Calculated properties

## CaYRhGe2 (C2/m, No. 12)
r²SCAN results
volume: 21 Å³ per atom

## CaSc2Te4 (P2/m, No. 10)
r2SCAN+rVV10 results
volume: 31 Å³ per atom

## CsSiS3 (P-1)
r²SCAN results
volume: 28 Å³ per atom

## Hf4SiC2S (P-6m2, No. 187)
r²SCAN results
volume: 15 Å³ per atom

## Mg3SnSe2Te2 (R3m, No. 160), +2.4% biaxial strain in the (11-20) plane
r²SCAN results
volume: 26 Å³ per atom

## PbGe3S4 (Pmmm, No. 47)
GGA-PBEsol results
volume: 21 Å³ per atom

## Rb2LiPuBr6 (P21/c)
r2SCAN+U results
volume: 34 Å³ per atom

## TiOBr (Pmmn, No. 59)
vdW-DF-cx results
volume: 18 Å³ per atom
lab value: volume 18.77 Å³/atom (diffraction)

## ZnNbN (Pmm2, No. 25)
r²SCAN results
volume: 12 Å³ per atom

## CeMnGe (P4/nmm, No. 129)
HSE results
volume: 19 Å³ per atom

## InBr3 (C2/m, No. 12)
r2SCAN+D3 results
volume: 31 Å³ per atom
lab value: volume 30.33 Å³/atom (diffraction)

## Al3CrO6 (Pc, No. 7)
r2SCAN+U results
volume: 9 Å³ per atom

## Si3C (Imm2, No. 44), -3% biaxial strain in the (001) plane
HSE results
volume: 14 Å³ per atom

## ZnBe2Te3 (Cc, No. 9)
r2SCAN+rVV10 results
volume: 24 Å³ per atom

## BiP3O9 (C2221, No. 20)
r²SCAN results
volume: 13 Å³ per atom
lab value: BiP3O9 (P21/c): volume 13.07 Å³/atom (diffraction)

## HfSn2S6 (P-31m, No. 162)
DFT-LDA results
volume: 22 Å³ per atom

## SnSi9 (R3m, No. 160)
HSE results
volume: 21 Å³ per atom

## Hf2IrSi2 (Immm, No. 71)
SevenNet-0 (machine-learned potential) results
volume: 17 Å³ per atom

## SrLaO4 (Cm, No. 8), +0.75% biaxial strain in the (100) plane
SOGGA results
volume: 16 Å³ per atom

## Co2Ni5Pd (Immm)
r²SCAN results
volume: 11 Å³ per atom

## YZrF6 (Fm-3m)
HSE results
volume: 20 Å³ per atom

## GaIn3Sb3As (Pmm2, No. 25)
r²SCAN results
volume: 32 Å³ per atom

## HgCdSTe (P3m1)
r2SCAN+SOC results
volume: 30 Å³ per atom

## As2O2Te (I4/mmm, No. 139)
HSE12 results
volume: 15 Å³ per atom

## Sr12Au5In (Immm, No. 71)
r²SCAN results
volume: 36 Å³ per atom

## Mg5Sn6 (Immm, No. 71)
r²SCAN results
volume: 25 Å³ per atom

## Al2Sn(BO3)2F2 (I41/amd, No. 141)
HSE results
volume: 14 Å³ per atom
lab value: volume 13.78 Å³/atom (296 K, diffraction)

## ZnInGaHfN4 (Pm, No. 6)
optB88-vdW results
volume: 14 Å³ per atom

## TiS (P-6m2, No. 187)
vdW-DF-cx results
volume: 15 Å³ per atom
lab value: TiS (R-3m): volume 14.86 Å³/atom (diffraction)

## Rb3TlCl6 (P21/c, No. 14)
r2SCAN+rVV10 results
volume: 31 Å³ per atom
lab value: volume 31.35 Å³/atom (diffraction)

## Y8GeSi3Se4 (R-3m)
r²SCAN results
volume: 25 Å³ per atom

## IrPdGa2 (P4/mmm, No. 123)
r²SCAN results
volume: 14 Å³ per atom